Simulation summary

1. Li3PSeS3 (Aem2): LDA orientationally averaged effective hole mass (harmonic average) 1.200 m0
2. Ca3N2 (I4/mmm), non-spin-polarized: r2SCAN volume 18.9 A^3/atom
3. Bi2InSbTe6 (Cm), free-standing 2D crystal, 2 monolayers: PET-OMAD-S+D3(BJ) (machine-learned potential) cleaving energy 0.75 J/m^2
4. NaBeH3 (Pnma): HSE06 electronic dielectric constant 2.76, frequency of the softest optical mode at the Brillouin-zone center -88 cm⁻¹, maximum zone-center phonon frequency with LO-TO splitting 1935 cm⁻¹
5. CeOsB2 (Pnma): r2SCAN formation energy from the elements -0.57 eV/atom
6. CaF2 (Fm-3m), at 8 GPa: PBEsol Voigt–Reuss–Hill shear modulus 49.00 GPa, Hill-averaged Young's modulus 129.6 GPa, C11 208.6 GPa, C12 78.56 GPa, C44 40.51 GPa; vs experimental value: CaF2 (Fm-3m) at ambient pressure: Young's modulus = 110 GPa; CaF2 (cubic, Fm-3m) at ambient pressure: shear modulus = 42 GPa (polycrystal, 293 K); CaF2 (fluorite, Fm-3m) at ambient pressure: C11 = 163.8 GPa (single crystal, bending and torsion), C12 = 44.62 GPa (single crystal, 295.5 K, adiabatic), C44 = 33.9 GPa (single crystal, 298 K)
7. LiBeBO3 (Cc): HSE06 theoretical min. direct gap 8.48 eV
8. Ni3PdIn2 (P-6m2): MACE-MPA-0 (machine-learned potential) C44 30.58 GPa, VRH Poisson's ratio 0.316, polycrystalline longitudinal sound velocity 4.264 km/s, S-wave velocity of the polycrystalline material 2.212 km/s, Debye characteristic temperature from elastic data 288.5 K
9. α-quartz SiO2, under biaxial strain of -0.5% in the (0001) plane: PBEsol lowest zone-center optical phonon frequency (negative if imaginary) 125.8 cm⁻¹, directionally averaged lattice thermal conductivity κL at 300 K 5.449 W/m-K, lattice thermal conductivity perpendicular to the c axis at 300 K 4.239 W/m-K, c-axis lattice thermal conductivity at 300 K 7.869 W/m-K, average lattice thermal conductivity of the isotopically pure crystal at 300 K 5.460 W/m-K; vs experimental value: unstrained SiO2 (quartz, P3121): thermal conductivity = 7.5 W/(m K) (298 K, approximate), thermal conductivity = 6.69 W/(m K) (single crystal, in the basal plane, 273 to 290 K), thermal conductivity = 0.104 W/(cm K) (single crystal, along c, 300 K, recommended values, high purity)
10. zinc-blende AlAs (F-43m), ε_[110] = -3%, uniaxial: GW (G0W0 from PBE) theoretical lowest direct bandgap 2.592 eV; vs experimental value: unstrained AlAs (F-43m): smallest direct gap = 3.1 eV (0 K, at zone centre)
11. RbPbI3 (Cmcm): HSE06 theoretical VBM–CBM gap 3.05 eV
12. InScN2 (P3m1): LDA (remark: doubtful) static dielectric constant ε0 14.3
13. CoBr2·2H2O (C2/m): r2SCAN+U+rVV10 spin-spiral energy gain over the lowest collinear state 0.2 meV per magnetic atom, modulation period of the spiral spin structure 23 Å, deviation from collinearity of the nearest mutually rotated spins in the spin spiral 33 deg, spin-spiral rotation angle per unit length 157 ° per nm
14. Ba2TaCu3P4 (P42/nnm): r2SCAN incompressibility 71 GPa
15. PtPdAu2 (P2/m): PBE volume 16.7 A^3/atom
16. CaLa2Se4 (I-42d): HSE06 theoretical min. direct gap 2.59 eV
17. GeTiO3 (R-3), free-standing 2D crystal, 1-layer: rev-vdW-DF2 cleaving energy 0.18 J/m^2
18. MoSeTe (P-6m2), ε_[1-100] = +2.25%, uniaxial: MACE-MPA-0+D3(BJ) (machine-learned potential) energy difference ΔE with respect to the unstrained lattice 4.181 meV/atom, σ (uniaxial, tension positive) 2.666 GPa
19. AuCu2Sn3 (Cm), Pb dopant on a Sn site (Pb_{Sn}) (site 6 of 6), with 5.56% lead: PBE electronic density of states near the Fermi level (within about 0.4 eV) 0.381 states/eV per atom
20. fluorite-type NbH2 (Fm-3m): r2SCAN volume 7.8 A^3/atom; vs experimental value: volume = 7.92 Å³/atom (diffraction)
21. ZnBe2I4Br2 (P-4n2): r2SCAN+rVV10, averaged at 300 K average hole effective mass 2.37 m0
22. Sc2Fe3Ga (P63/mmc): r2SCAN+rVV10 formation energy from the elements -0.30 eV/atom
23. CsLuMo2O8 (P-3m1): r2SCAN D_calc 4.16 g cm⁻³, decomposition energy (negative if stable) 8 meV/atom, cohesive energy 5.87 eV/atom
24. ScVC2 (P-6m2): PBEsol ρel-ph (T = 300 K, lowest-resistivity direction) 11.89 uOhm cm, electrical resistivity anisotropy ratio (max/min) 2.04, ρph(77 K) from Ziman's resistivity formula 0.51 uOhm cm, phonon-limited (1/ρ)(dρ/dT) at T = 300 K 0.53 % per K, electron mean free time in the Drude model at 300 K 18.0 fs, plasma frequency (PBEsol) 4.36 eV
25. NiCuAl (I4mm): PBEsol volume 11.7 A^3/atom
26. Co2SiSe4 (Pban): r2SCAN+rVV10 volume 24.0 A^3/atom
27. Ga3PAs2 (P3m1): PBE volume 23.0 A^3/atom
28. NaPt2Te (R-3m): r2SCAN volume 23.3 A^3/atom
29. CaC2 (I4/mmm), +0.8% biaxial strain in the (100) plane: PET-OMAD-S (machine-learned potential) lowest zone-center optical phonon frequency (negative if imaginary) 221.1 cm⁻¹
30. La2Pd2GeAs (P-6m2): r2SCAN net spin moment 0.00 Bohr magnetons per atom
31. GeBi2Sb2Te7 (P-3m1), under biaxial strain of -1% in the (0001) plane: rev-vdW-DF2 volume 32.1 A^3/atom
32. K2Te (Fm-3m): WC electron effective mass m* 0.29 m0